Calculated properties

At the r2SCAN+rVV10 with HSE06 band edges level, a Te-on-As substitution (TeAs) in Ba3As14 [P2_1/c] (4e site at (0.39, 0.56, 0.82), most favorable growth conditions for the defect) shows a defect formation energy at mid-gap of 1.34 eV. According to r²SCAN, InSb2S4Cl [C2/m] has a unit-cell edge length a of 20.286 angstrom, a b-axis length of 3.861 angstrom, a lattice parameter c of 11.786 angstrom and a unit-cell angle β of 119.03 °. In experiments on InSb2S4Cl (C2/m), a = 19.877, b = 3.852, c = 11.484 Å (293 K, X-ray diffraction, on the paper's own axes).